Simulation summary

ScZr3Te4 (space group P-3m1)
functional: r²SCAN+rVV10
volume: 24.1 Å³ per atom

lithium copper vanadate (space group No. 74)
functional: DFT-r2SCAN
volume: 10.1 Å³ per atom
measured: volume 10.29 Å³/atom (diffraction)

ordered Zr₃In₀.₅Ga₁.₅ (space group No. 63)
functional: DFT-r2SCAN
volume: 20.8 Å³ per atom

TaNi₆Sn (space group No. 123)
functional: DFT-PBEsol
volume: 12.2 Å³ per atom

Hf₂MnNi₂ (space group No. 71)
functional: DFT-r2SCAN
volume: 15.7 Å³ per atom

LuCuO3 (space group R-3c)
functional: SevenNet-0 (machine-learned potential)
volume: 10.6 Å³ per atom

SrCa₂Ga₃ (space group No. 65)
functional: DFT-r2SCAN
volume: 25.9 Å³ per atom

In₂ZrCl₆ (space group No. 164)
functional: SevenNet-l3i5 (machine-learned potential)
volume: 32.5 Å³ per atom

AgAlP₂S₆ (space group No. 43)
functional: DFT-r2SCAN
volume: 22.4 Å³ per atom

LuAu3As2 (space group C2/m), at 2.5 GPa
functional: PET-OMat-S (machine-learned potential)
volume: 20.0 Å³ per atom

La₂NiP₂ (space group No. 194)
functional: DFT-r2SCAN
volume: 22.5 Å³ per atom

Ta₂GaC MAX phase (space group No. 194), -2% biaxial strain in the (0001) plane
functional: GAM
volume: 13.7 Å³ per atom

AgBiCu₂F₈ (space group No. 97)
functional: DFT-r2SCAN
volume: 13.4 Å³ per atom

vanadium pentafluoride (space group No. 9), at 2 GPa
functional: r²SCAN+D3(BJ)
remark: doubtful: two programs disagree under rVV10
volume: 12.4 Å³ per atom
measured: VF5 (Pnma) at ambient pressure: volume 14.16 Å³/atom (diffraction)

LiY2AlO (space group P4/mmm)
functional: DFT-r2SCAN
volume: 18.6 Å³ per atom

Sr₃SnOS₄ (space group No. 29), no spin
functional: DFT-r2SCAN
volume: 24.6 Å³ per atom

Sr₂Pt₃AuGa₄ (space group No. 115), -1% biaxial strain in the (001) plane
functional: MACE-MPA-0 (machine-learned potential)
volume: 20.7 Å³ per atom

CuGaTiSe₃ (space group No. 63)
functional: DFT-r2SCAN
volume: 20.4 Å³ per atom

Ga2Mo3O12 (space group Pbcn)
functional: DFT-r2SCAN
volume: 15.9 Å³ per atom

ordered MgS₀.₂₅Te₀.₇₅ (space group No. 160)
functional: DFT-r2SCAN
volume: 30.7 Å³ per atom

Sc₄SnC₂Se (space group No. 187)
functional: optB86b-vdW
volume: 17.2 Å³ per atom

Pd₅SnP (space group No. 123)
functional: HSEsol
volume: 15.1 Å³ per atom

KTaSe₃ (space group No. 186)
functional: r²SCAN+rVV10
volume: 27.6 Å³ per atom

Sc₂Ni₂In (space group No. 65)
functional: DFT-r2SCAN
volume: 17.4 Å³ per atom